First-principles data

r2SCAN+U and HSE06 predicts that La₂Mo₂O₇ (#58) has an electronic permittivity of 5.99, an ionic permittivity of 25.3, a refractive index of 2.45, a birefringence of 0.360, a reflectance below the gap of 0.176 and an electronic polarisability of 22.0 Å³ per formula unit.
r²SCAN predicts that V2AlO6 (C2/m) has a net magnetic moment of 0.1 μB per atom.
r2SCAN+U+rVV10 predicts that H₂I₂Ni (#12) has a hole mass (along a) of 0.38 m_e and a hole mass (along b) of 1.1 m_e.
PBEsol gives the (110) surface of ScSe₄Y₄ (#87) (18.5 Å slab) a work function of 3.1 eV.
HSE06 gives AgAsCs₂ (#63) (+1.5% equibiaxial strain in (001)) a calculated band gap of 1.7 eV.
r²SCAN gives GeLiZn (#187) a states at the Fermi level of 0.16 per eV per atom.
r²SCAN gives iron ditelluride (FeTe₂) (#205) a shear modulus of 37 GPa and a Young's modulus of 82 GPa.
HSE06 gives NbNi3 (Pm-3n) (remark: without LO-TO splitting) a highest zone-center phonon frequency of 377 cm⁻¹.
r²SCAN predicts that AlCo₄Ni₄Pt (#65) has a bulk modulus of 214 GPa.
r²SCAN gives polar orthorhombic hafnium oxide (#29) a mean electron effective mass of 1.88 electron masses.
r²SCAN predicts that As₆MgSc₅ (#12) has a unscreened plasma energy of free electrons of 2.91 eV, a lowest plasmon of 17.15 eV, an interband onset of 0.42 eV, a sunlight absorbed by an opaque piece of 59 %, a daylight through a 10 nm film of 38 % and a width of hyperbolic range of 0.00 eV.
r2SCAN+rVV10 with HSE06 band edges predicts that C2/c Lu2SiO5(11-1) on Pnma Sr2Si(010) has a valence offset (film less substrate) of -5.05 eV and a conduction offset (film less substrate) of 0.68 eV.
In the lab, unstrained Au3Cu (Pm-3m) shows a volume of 15.76 Å³/atom (diffraction). PET-OMAD-S (machine-learned potential) predicts that Au₃Cu (#139) (-1.2% equibiaxial strain in (100)) has a volume of 16 Å³ per atom.
r²SCAN predicts that AgCu₂PS₄ (#31) has a bulk modulus of 77 GPa.
r²SCAN predicts that MgSc₆Zn₅ (#71) has a mean Bader charge (Sc) of 1.38 e, a mean Bader charge (Mg) of 1.00 e and a mean Bader charge (Zn) of -1.86 e.
r2SCAN+rVV10 gives C10H10O4S2 (P-1) an energy above hull of 164 meV/atom, a cohesive energy of 4.89 eV/atom and a density of 1.72 g/cm³.
r2SCAN+U predicts that CrO₈P₂Sr (#12) has a net magnetic moment of 0.2 μB per atom.
PBEsol, with HSE06's band energies gives realgar (tetraarsenic tetrasulfide) an acoustic phonons' share of the holes' resistance, to the nearest 5% of 5 %, a momentum relaxation time of holes of 16 fs, a hole mobility from full matrix elements, along the best axis of 27 cm²/(V s), a size of the Seebeck coefficient with 10¹⁸ holes per cm³, by that model of 530 μV/K, a holes' density-of-states mass on HSE06's bands of 1.83 mₑ and a weighted hole mobility, the mobility times the density-of-states mass to the power 3/2 of 54 cm²/(V s).
r²SCAN gives CdCu₂S₂SiTe₂ (#42) a calculated band gap of 0.7 eV.
r²SCAN gives As₂MnNa₃ (#72) a nearest neighbours (Mn–As) of 2.52 Å and a nearest neighbours (Na–As) of 2.93 Å.
MACE-MPA-0 (machine-learned potential) predicts that CrRuTaZr (#99) (remark: without LO-TO splitting) has a highest zone-center phonon frequency of 225 cm⁻¹.
SCAN predicts that SrGeO3 (Pm-3m) has a formation energy of -2.4 eV per atom.
r2SCAN with HSE06 band edges gives ZrCr2 on AlSb(110) (remark: this method failed its lab check) an electron barrier of 0.77 eV and a hole barrier of 0.80 eV.
r2SCAN+U predicts that Ba2CrO4 (P21/m) has a mean Bader charge (Ba) of 1.57 e, a mean Bader charge (Cr) of 1.90 e and a mean Bader charge (O) of -1.26 e.